DFT results

Formula & Symmetry & Case & Functional & Result & experimental value \\
\hline
PbFCl-type lanthanum fluorosulfide & - & - & DFT-r2SCAN & average volume per atom 19.1 Å³ per atom & volume = 19.09 Å³/atom (diffraction) \\
BiSb$_3$Se$_6$ & P2$_1$/m & Sb-site Te (TeSb), atomic position 2e: 0.35, 0.25, 0.93 & r2SCAN+rVV10 with HSE06 band edges & zero-phonon energy for hole capture at a centre of charge -1 0.46 eV; d$_{FC}$ (hole capture, initial charge state -1) 0.29 eV; ⟨ħω⟩ (h⁺ capture, initial q = -1) 10 meV; lower-bound estimate of the Huang–Rhys parameter S for hole trapping in charge state -1 28.4; classical barrier ΔE$_b$ for non-radiative hole capture in the -1 charge state 0.03 eV & - \\
Ca3SiO5 & P63mc & electrons & HSE06 + SOC & maximum S²σ/τ at 300 K 2.9 ×10¹⁰ W/(m K² s); maximum S²σ/τ at 600 K 8.0 ×10¹⁰ W/(m K² s); maximum S²σ/τ at 900 K 14 ×10¹⁰ W/(m K² s) & - \\
orthorhombic Ba$_2$ZnSb$_2$(010) covered by C40 NbGe$_2$(10-10) & - & - & r2SCAN+rVV10 & closest atomic contact across the interface 2.93 Å; dipole-induced potential shift at the interface 1.25 eV & - \\